Calculated properties

Within r2SCAN+rVV10, PdCoO2(01-15)/Ta(110) is found to have an ideal work of separation (W_sep) of 4.67 J/m2, a shortest distance across the interface of 1.99 Å and a ΔΦ (film relative to the substrate) of 0.740 eV. Within r2SCAN with HSE06 band edges, a substitutional C impurity at the Sb site (C_Sb) in half-Heusler TbPtSb (in the growth regime where the defect forms most readily) is found to have an E_form (EF at midgap) of 4.65 eV. Within HSE06, KHF2 (P63/mmc) (on the lattice of TlHF2) is found to have an incompressibility of 9 GPa. Experimentally, unstrained KHF2 (I4/mcm) has a bulk modulus of 25.1 GPa (powder). Within r2SCAN+rVV10 shifted to the HSE06 gap, C11H17NO3S (P-1) is found to have a refractive index at 589 nm in a direction 33° from the b axis of 1.58, a principal refractive index at 589 nm (19° from a) of 1.74 and a refractive index at 35° from [001] at a wavelength of 589 nm of 1.80.